r2SCAN meta-GGA predicts that NaEuCu2F8 (I422) has a calculated least direct gap of 0.78 eV.
r²SCAN+rVV10 predicts that the interface between Pt3Sn(111) and S-terminated 211 MAX-structured Ti2SC(0001) has a spacing of 2.35 Å.
r2SCAN meta-GGA gives AlAu4Ca2Si3 (P-4m2) an absorption of a small sphere in water (400 to 700 nm) of 21 μm²/μm³ and an absorption of a small sphere in water (700 to 1350 nm) of 7.4 μm²/μm³.
r2SCAN meta-GGA predicts that ZnCuBa (P-6m2) has an interband ε2 (3 eV) of 5.0 and an interband ε2 (5 eV) of 2.3.
r²SCAN+U predicts that Mn2ZnGeO6 (R3) (300 K) has a lattice thermal conductivity of 6.6 W/(m K), an isotopically pure lattice thermal conductivity of 6.7 W/(m K), a lattice thermal conductivity in 100 nm grains of 4.2 W/(m K), a lattice thermal diffusivity of 2.2 mm²/s, an isochoric heat capacity of 3.07 MJ/(m³ K) and a heat capacity weighted anharmonic linewidth percent of frequency of 1.8.
r²SCAN+rVV10 with HSE06 band edges gives a Se substitutional on P in AsP5 (Cm) (on the 2a site, fractional coordinates 0.26, 0, 0.14) a unpaired electrons (charge +1) of 0.00, a unpaired electrons (charge 0) of 1 and a unpaired electrons (charge -1) of 0.00.
r²SCANh predicts that rock salt terbium nitride has an elastic constant C33 of 354 GPa, an elastic constant C44 of 129 GPa and an elastic constant C66 of 129 GPa.
r²SCAN+rVV10 with HSE06 band edges predicts that the interface between Ag(111) and GeO2(101) (rutile type) has an electron barrier of 0.43 eV.
r2SCAN meta-GGA predicts that Ba3CaAu4 (P4/mmm) has a states at the Fermi level per eV per atom of its element (Ba 5d) of 1.04, a states at the Fermi level per eV per atom of its element (Ca 3d) of 0.52 and a states at the Fermi level per eV per atom of its element (Au 5d) of 0.053.
phonons at Γ and the response to a field (r²SCAN+rVV10) predicts that Sc2TeS2 (Immm) has a static permittivity, as AMSET was given it of 19.2 and a polar phonon's effective energy of 39 meV.
r²SCAN+rVV10 predicts that KNbBr6 (F-43m) has a field gradient Vzz (K) of 0.00 ×10²¹ V/m², a field gradient Vzz (Nb) of 0.00 ×10²¹ V/m², a field gradient Vzz (Br) of 17.4 ×10²¹ V/m², a field gradient's asymmetry (Br) of 0.38, a quadrupole coupling size (Br) of 130 MHz and a highest NQR line (Br) of 66.3 MHz.
Measurements on Ga2Y (P6/mmm) find a formation enthalpy of -204 kJ/mol (by direct synthesis calorimetry). revTPSS predicts that Ga2Y (P6/mmm) has a formation energy of -0.8 eV/atom.